Computed values

PbSi6C7 (#119) by PET-OMAD-S (machine-learned potential) => frequency of the lowest Γ-point optical mode (negative values denote imaginary frequencies) 92.07 cm⁻¹, direction-averaged lattice contribution to the thermal conductivity at 300 K 131.1 W/m-K, κph(300 K) perpendicular to the c axis 181.2 W/m-K, average κL at 300 K (isotopically pure) 144.2 W/m-K
GaO (gallium(II) oxide) (#38) by DFT-r2SCAN => formation energy -1.7 eV atom⁻¹
AlCo2Ge2 (#164) by DFT-HSE06 => frequency of the lowest Γ-point optical mode (negative values denote imaginary frequencies) 158.0 cm⁻¹
Li2BaSiO4 (barium lithium orthosilicate) (#121), (100) in-plane biaxial strain of -2% by DFT-r2SCAN => median ħω of optical transitions 11.68 eV, total energy per atom referenced to zero strain 5.121 meV per atom, avg. in-plane stress (+ = tension) -3.167 GPa
C24H30Cd2N2O10 (#2) by DFT-HSE06 => calculated minimum direct energy gap 5.34 eV, calculated band gap including spin-orbit coupling 5.33 eV
NH4ScF4 (Pnma) by r²SCAN+rVV10 shifted to the HSE06 gap => n∞ 1.43, high-frequency dielectric constant 2.05, refractive index at 589 nm 1.44, optical anisotropy Δn in the long-wavelength limit 0.028, 589 nm birefringence 0.029, constringence 86
Ag3OF2 (#62) by DFT-HSE06 => calculated energy band gap 0.4 eV
WSn2O5 (#14), calculated at 600 K by r²SCAN+rVV10 => cubic force at classical thermal amplitudes (% of harmonic) 21, percentage share of four-phonon interactions in the scattering of heat-conducting phonons 19, percent of lattice heat conduction due to interband phonon tunneling 55
WCu4O5 (#129) by DFT-r2SCAN => total magnetic moment per atom 0.0 μB/atom
Sn2Mn3 (#62), (001) in-plane biaxial strain of -2.25% by DFT-r2SCAN => DOS within ~0.4 eV of EF 0.657 states/eV per atom, spin polarisation in the vicinity of the Fermi level -27.33 %, maximum atom-resolved spin moment 3.178 μ_B [measured: unstrained Sn2Mn3 (Pnma): ordered moment = 2.3 μB (powder, for Mn, neutron diffraction at low temperature)]
Sn2Zn2SbP3 (#5) by strained cells' stresses (r²SCAN+rVV10) => longitudinal elastic constant supplied to AMSET 119 GPa
RhSr2As (#11) by r²SCAN+rVV10 => reflectivity for light of wavelength 450 nm 37 %, reflectivity for light of wavelength 550 nm 44 %, reflectivity for light of wavelength 633 nm 45 %, reflectivity for light of wavelength 650 nm 46 %
Co2Ba6ON6 (#148) by DFT-HSE06 => calculated single-spin-channel band gap 2.05 eV
In2ZnTeSe3 (#1), holmium-on-indium substitution (Ho_In), Wyckoff site 1a, x = 0.26, y = 0.77, z = 0.51 by r²SCAN+rVV10 with HSE06 band edges => ZPL (e⁻ capture at q = +1) 1.45 eV, relaxation energy for electron capture in charge state +1 0.81 eV, luminescence peak if a centre of charge +1 captures an electron radiatively 0.64 eV, emission FWHM at 300 K for electron capture in charge state +1 0.49 eV
TiAgF5 (#71) by r²SCAN + SOC => undoped thermopower at 900 K with ∇T along a -977 μV K⁻¹, Seebeck coefficient along b at zero doping and T = 900 K -684 μV K⁻¹, thermoelectric power of the undoped crystal parallel to the c axis at 900 K 1157 μV K⁻¹
FeNi2Ge (#225) by DFT-r2SCAN => largest site-resolved magnetic moment 3.04 μ_B, μ0M 0.00 T, modulus of the electron spin polarization P(EF) 0.00 %, min(E_non-FM) − EFM -5 meV per magnetic atom
C6H22N4O16P4Zn4 (#2) by r²SCAN+rVV10 => effective mass of holes at 15° to the b-axis 7.0 m_0, hole mass 16° off [011] 15 m_0
Li2BaTiO4 (I-42m) by PBEsol+D3(BJ) => formation energy -2.8 eV atom⁻¹
Pd2La2O5 (#84), +3% [001]/[110] shear strain by DFT-PBEsol => frequency of the lowest Γ-point optical mode (negative values denote imaginary frequencies) 95.94 cm⁻¹, mean clamped-ion dielectric constant 7.490, isotropically averaged refractive index n(λ → ∞) 2.737
Li6NaSbO6 (#166) by DFT-r2SCAN => formation energy -2.0 eV atom⁻¹
RhTaNb2 (#123) by DFT-PBEsol (remark: without LO-TO splitting) => top zone-centre optical mode 226 cm⁻¹
WSeS (tungsten sulfide selenide) (#164) by HSE06 + SOC => intrinsic Seebeck coefficient at 600 K with DOS scattering -147 μV K⁻¹, intrinsic Seebeck coefficient at 900 K with DOS scattering -156 μV K⁻¹
Ir3Fe (#123) by DFT-r2SCAN => density of electronic states at εF 0.73 per eV per atom
C14H12CuN2O8S2 (#2) by DFT-HSE06 => calculated minimum direct energy gap 3.81 eV
CuLaBaS3 (#62) by r²SCAN+rVV10 => Ba-site Vzz 2.02 ×10²¹ V/m², ηQ(Ba) 0.17, magnitude of CQ(Ba) 11.5 MHz, highest nuclear quadrupole resonance frequency of barium 5.78 MHz, La-site Vzz 6.45 ×10²¹ V/m², ηQ(La) 0.26
La2C3N6 (#12), calculated at 300 K by DFT-r2SCAN => CV/V 1.86 MJ/(m³ K), cubic force at classical thermal amplitudes (% of harmonic) 15
CsYMnCl6 (P312) by r²SCAN + SOC => magnetocrystalline anisotropy energy per unit volume -0.0017 MJ/m³, magneto-crystalline anisotropy energy E_MCA -0.0033 meV per magnetic atom, spin-only magnetisation 0.19 T
zinc blende Ge0.5Si0.5 (#216), nickel-on-germanium substitution (Ni_Ge) by r²SCAN with HSE06 band edges (remark: further charges may be stable) => ZPL (e⁻ capture at q = 0) 0.56 eV, relaxation energy for electron capture in charge state 0 0.16 eV, average phonon energy ⟨ħω⟩ for electron trapping at a defect of charge 0 32 meV, lower bound to the Huang-Rhys S factor for electron capture at a centre in charge state 0 5.1, classical energy barrier to non-radiative electron capture by the defect in charge state 0 0.24 eV, luminescence peak if a centre of charge 0 captures an electron radiatively 0.39 eV
ScPdPtAg (Pmmm) by DFT-r2SCAN => Sc-site Vzz 1.38 ×10²¹ V/m², ηQ(Sc) 0.78, magnitude of CQ(Sc) 7.34 MHz, highest nuclear quadrupole resonance frequency of scandium 1.47 MHz, Pd-site Vzz -7.48 ×10²¹ V/m², ηQ(Pd) 0.65
AlW2 (#164), (10-11) slab by DFT-r2SCAN => WF 3.8 eV
ordered Mg0.2Cd0.8S (#160), ε_biax = -3.6% in the (11-20) plane, all other strains zero by PET-MAD-S 1.6 (machine-learned potential) => frequency of the lowest Γ-point optical mode (negative values denote imaginary frequencies) 22.55 cm⁻¹
fibrous red phosphorus (P), sulfur at a substitutional site (S_P), 2i site at (0.29, 0.37, 0.33), under the growth conditions most favorable for the defect by r²SCAN+rVV10 with HSE06 band edges => formation energy in the +1 charge state with the Fermi level at the valence band maximum 0.03 eV, formation energy in the 0 charge state with the Fermi level at the valence band maximum 0.81 eV, formation energy in the -1 charge state with the Fermi level at the valence band maximum 2.54 eV